Simulation summary

DFT-LDA gives AgAl3Sb2Te2 in P-4m2 (remark: doubtful: it includes the strain energy of another functional's geometry) a formation energy of -0.19 eV/atom.

r2SCAN meta-GGA gives the Mg-Ni-Pd-Ga compound Mg3NiPd2Ga3 in P-62m a spectral reflectance R(λ) at 450 nm of 54 %, a spectral reflectance R(λ) at 550 nm of 67 %, a spectral reflectance R(λ) at 633 nm of 74 % and a spectral reflectance R(λ) at 650 nm of 75 %.

r2SCAN meta-GGA gives sodium calcium ruthenium oxide (NaCa3RuO6) in R-3c an rms displacement of Na along c at 298 K of 0.070 Å, an rms displacement of Na perpendicular to c at 298 K of 0.102 Å, an rms displacement of Ca along c at 298 K of 0.079 Å, an rms displacement of Ca perpendicular to c at 298 K of 0.081 Å, an rms displacement of Ru along c at 298 K of 0.056 Å and an rms displacement of Ru perpendicular to c at 298 K of 0.058 Å.

r2SCAN+rVV10 gives Ba2GeS4 in Pnma a barium phonon band centre of 76 1/cm, a germanium phonon band centre of 220 1/cm and a sulfur phonon band centre of 211 1/cm.

r2SCAN+rVV10 predicts that CaN2Br2 in C2/m has an EFG V_zz (Ca) of 0.71 ×10²¹ V/m², a Ca-site field-gradient asymmetry parameter of 0.00, a magnitude of the Ca quadrupole coupling constant of 0.699 MHz, a highest pure quadrupole resonance frequency of calcium of 0.150 MHz, an EFG V_zz (N) of -11.5 ×10²¹ V/m² and a N-site field-gradient asymmetry parameter of 0.00.

r2SCAN meta-GGA gives cubic perovskite NaTaO3 a formation energy relative to the convex hull of 24 meV/atom, a cohesive energy (E_coh) of 6.39 eV/atom, a mass density of 6.82 g/cm³ and a formation enthalpy with spin-orbit coupling of -2.872 eV/atom. As measured, NaTaO3 (orthorhombic perovskite, Pnma) has a formation enthalpy of -2.856 eV/atom (powder, 298 K, oxide melt solution calorimetry with thermochemical cycle). As measured, NaTaO3 (perovskite type, Pnma) has a density of 7.119 g/cm³ (X-ray cell volume).

r2SCAN meta-GGA predicts that the Mg-Ga-Al compound Mg4GaAl in Amm2 has an EFG V_zz (Ga) of 2.09 ×10²¹ V/m², a Ga-site field-gradient asymmetry parameter of 0.85, a magnitude of the Ga quadrupole coupling constant of 8.64 MHz, a highest pure quadrupole resonance frequency of gallium of 4.81 MHz, an EFG V_zz (Al) of -0.76 ×10²¹ V/m² and an Al-site field-gradient asymmetry parameter of 0.89.

DFT (PBEsol) gives Ca2CdSb2 in Pnma an average volume per atom of 28.5 Å³ per atom. In the lab, it shows a volume of 29.25 Å³/atom (120 K, diffraction).

r2SCAN+rVV10 gives K3La2YSe6 in C2/m an average volume per atom of 30.7 Å³ per atom.

r2SCAN meta-GGA predicts that the Sr-Rh-Cu compound Sr2Rh2Cu3 in C2/m has a Rh 4d orbital occupancy per atom of 8.8, a Rh 4d-band center vs. E_F (occupied states) of -1.99 eV, a Cu 3d orbital occupancy per atom of 9.8 and a Cu 3d-band center vs. E_F (occupied states) of -2.73 eV.

r2SCAN meta-GGA gives BaSr2Pt9 in R-3m a bulk modulus B of 146 GPa.

r2SCAN+rVV10 gives bismuth molybdenum telluride (Bi2Mo3Te3) in C2/m a formation energy of -0.17 eV/atom.

r2SCAN meta-GGA gives Mg3Au2Zn9 in Immm a ratio of absorption cross-section to particle volume for a small sphere suspended in water at wavelengths of 400 to 700 nm of 11 μm²/μm³ and a ratio of absorption cross-section to particle volume for a small sphere suspended in water at wavelengths of 700 to 1350 nm of 2.5 μm²/μm³.

r2SCAN meta-GGA gives Pr2O2Te in I4/mmm (300 K) a median speed of heat-carrying phonons along the lowest-κ direction of 1.8 km/s and a τ_median of heat carriers along the axis of smallest κ of 17 ps.

r2SCAN meta-GGA predicts that Li2Mg2(SO4)3 in Pbcn has an electron effective mass of 0.58 mₑ.

r2SCAN meta-GGA gives Ti3NbAl2 in P-3m1 a real dielectric function ε_1(633 nm) of 3.2 and an imaginary part of the dielectric function at 633 nm of 25.

r2SCAN meta-GGA predicts that ZnGa2GeN4 in I-42m has a per cent change in a-axis length for a unit-cell volume change of 1 per cent of 0.34 and a percent change in lattice parameter c per 1% change in volume of 0.32.

r2SCAN meta-GGA gives a crystalline Cu3Al electrode on ZrO2 (remark: a learned potential made the glass) a separated-electrode WF of 4.565 eV and an ideal work of separation with unrelaxed surfaces of 1.686 J/m^2.

r2SCAN meta-GGA predicts that Na3Ni2O6 in C2/m has a mass density of 3.98 g/cm³, a cohesive energy (E_coh) of 3.88 eV/atom and a density of states at the Fermi level of 0.287 per eV per atom.

HSE06+D3 gives orthorhombic BeSiN2 in Pna21 a bulk modulus B of 250 GPa.

DFT (PBEsol) gives rubidium lithium bromide (RbLiBr2) in Immm (at 3 GPa) a total (electronic + ionic) dielectric constant of 5.8.

DFT (PBEsol) gives a neutral Ag monovacancy (VAg) (site 1 of 2) in Au-Ag-Al compound AuAg4Al in Cmmm (relative to the pure elements, supercell of 36 atoms) a formation energy of 0.83 eV.

r2SCAN meta-GGA predicts that yttrium gallium sulfide (Y4GaS3) in I4/mmm has a CIELAB lightness of 69, a CIE 1976 a* coordinate of 4, a yellowness (b*) of 8 and a CIELAB chroma of 9.

r2SCAN+rVV10 gives the SrSnO3(001)/MgB7(010) interface an interface separation energy of 3.23 J/m^2, a shortest nearest-neighbor distance across the interface of 1.45 Å and an interface dipole potential of -0.0200 eV.